Cu2FeO24P6V3 [#1] / r2SCAN+U / cell volume per atom 11.9 A^3/atom
ordered Hf4.5Zr2.5GeO16 [#111] / DFT-r2SCAN / cell volume per atom 11.0 A^3/atom
Ca2Cu6P5 [#139] / DFT-r2SCAN / cell volume per atom 15.0 A^3/atom
BeO [#216] / MS-PBEl / cell volume per atom 7.0 A^3/atom [experiment: BeO (P63mc): volume = 6.90 Å³/atom (diffraction)]
LaNiC2 [Amm2] / revPBE+D3 / cell volume per atom 13.6 A^3/atom
CoSi2Zr3 [#62] / DFT-r2SCAN / cell volume per atom 17.8 A^3/atom
LaTe2S [Cmcm] / r2SCAN+rVV10 / cell volume per atom 31.8 A^3/atom
IrMg [#65] / DFT-r2SCAN / cell volume per atom 15.1 A^3/atom
ZnCd4S2Se3 [R3m] / DFT-PBEsol / cell volume per atom 25.6 A^3/atom
Al2As3In5P4 [#160], (0001) plane strained biaxially by +0.8% / DFT-PBEsol / cell volume per atom 25.3 A^3/atom
Cl [#64] / DFT (LDA) / cell volume per atom 21.5 A^3/atom [experiment: volume = 27.89 Å³/atom (55 K, diffraction)]
NaMoO(PO4) [C2/c] / r2SCAN+U / cell volume per atom 11.9 A^3/atom
ordered K0.5Rb0.5AlSi [#99] / MACE-MPA-0 (machine-learned potential) / cell volume per atom 26.6 A^3/atom
In3Se [#44] / HSEsol / cell volume per atom 26.0 A^3/atom
Mg30MnNiO32 [#123] / r2SCAN+U / cell volume per atom 9.3 A^3/atom
Ga5InSn [#123] / DFT-r2SCAN / cell volume per atom 21.4 A^3/atom
ordered GeMgSe0.5STe0.5 [#8] / DFT-r2SCAN / cell volume per atom 22.1 A^3/atom
Bi4GaSr4 [#137] / r2SCAN+rVV10 / cell volume per atom 36.2 A^3/atom
pyroxene-type FeGeO3 / r2SCAN+U / cell volume per atom 11.5 A^3/atom [experiment: volume = 11.36 Å³/atom (diffraction)]
CuH4NTe4W [#82] / MACE-MPA-0+D3(BJ) (machine-learned potential) / cell volume per atom 19.1 A^3/atom
NiPt3 [#25] / DFT-r2SCAN / cell volume per atom 14.5 A^3/atom
CaCoGa2 [R-3m] / DFT-r2SCAN / cell volume per atom 18.9 A^3/atom
AuCuK2Te2 [#12] / DFT-r2SCAN / cell volume per atom 35.9 A^3/atom
AlIn5P4Sb2 [#156], uniaxial strain ∥ [1-100]: -1.5% / DFT-r2SCAN / cell volume per atom 27.6 A^3/atom